First-principles data

r2SCAN meta-GGA gives SrCa2S3 in P-3m1, trigonal a min. optical phonon freq. at Γ (imag. as negative) of 105.8 cm⁻¹, an isotropically averaged linear thermal expansion coefficient (TEC) at 300 K of 12.87 ppm/°C, a linear thermal expansion coefficient perpendicular to the c axis at 300 K of 12.90 ppm/°C, a CTE ∥ c at 300 K of 12.79 ppm/°C, a mode-averaged Grüneisen parameter at T = 300 K of 1.434 and a C_p(300 K) of 141.54 J/(mol K).
r2SCAN meta-GGA predicts that Pt9InAl2 in P4/mmm, tetragonal has a formation energy relative to the convex hull of 13 meV/atom, a cohesive energy of 5.68 eV/atom, a density of states at the Fermi level of 0.68 per eV per atom, a Sommerfeld constant without mass enhancement of 19.2 mJ/(mol K²), a mass density of 17.51 g/cm3 and a heat of formation with spin-orbit effects included of -0.598 eV/atom.
r2SCAN meta-GGA predicts that LaNiSi in I41md has a formation energy relative to the convex hull of 26 meV/atom, a cohesive energy of 5.15 eV/atom, a density of states at the Fermi level of 0.81 per eV per atom, a Sommerfeld constant without mass enhancement of 5.70 mJ/(mol K²) and a mass density of 6.11 g/cm3. When it is measured, the Sommerfeld coefficient is 8.88 mJ/(mol K²) (from the normal-state heat capacity, on a polycrystal).
PBEsol+DMFT predicts that Ni3Sb2 in Ibam, orthorhombic (+2% biaxial (001) strain at constant perpendicular cell length) has a Sommerfeld coefficient γ of 7.140 mJ/(mol K²).